DFT results

monoclinic Ba$_2$Ca(BO$_3$)$_2$ (C2/m)
functional: DFT-r2SCAN
cell volume per atom: 14 Å³ per atom
experiment: volume = 13.76 Å³/atom (diffraction)

Ba6SbTe2I3 (C2/m)
functional: r2SCAN+rVV10
mean Bader atomic volume of barium: 31.0 Å³
mean Bader atomic volume of antimony: 58.1 Å³
mean Bader atomic volume of tellurium: 55.0 Å³
mean Bader atomic volume of iodine: 54.1 Å³

Pd3V2S8 (P-3m1)
functional: r2SCAN+rVV10
K/G: 2.09
speed of sound (longitudinal): 2.96 km/s
transverse speed of sound: 1.60 km/s
average sound velocity: 1.79 km/s
θ$_{Debye}$: 189 K
minimum lattice thermal conductivity κ$_{min}$: 0.43 W m-1 K-1

rhombohedral Bi$_2$Sn$_3$Se$_6$ (R$\bar{3}$m)
functional: r2SCAN+rVV10 shifted to the HSE06 gap
static index of refraction (electronic only): 5.10
optical dielectric constant: 26.0
refractive index at a wavelength of 589 nm: 5.56
zero-frequency electronic birefringence Δn(0): 0.172
birefringence Δn at 589 nm: 0.798
energy at which direct absorption first reaches 1 per micrometre: 0.59 eV

CH3N3O2Se (P-1), at 8 GPa
functional: rVV10
calculated VBM–CBM gap: 2.9 eV

MgI$_2$ (0001) with an AgScO$_2$ (0001) overlayer
functional: r2SCAN+rVV10 with HSE06 band edges
valence band offset (film relative to the substrate): 2.77 eV
conduction band offset (film relative to the substrate): 2.15 eV

HfW2O8 (P213), Al on Hf's site
functional: r2SCAN with HSE06 band edges
remark: further charges may be stable
(0/−1) thermodynamic transition level above the valence band edge: 1.76 eV
(0/−1) thermodynamic transition level below the conduction band edge: 3.68 eV

VP (10$\bar{1}$0) on a BiOCl (001) substrate
functional: r2SCAN+rVV10
remark: this method failed a lab check: work of separation
interfacial work of separation: 0.23 J/m²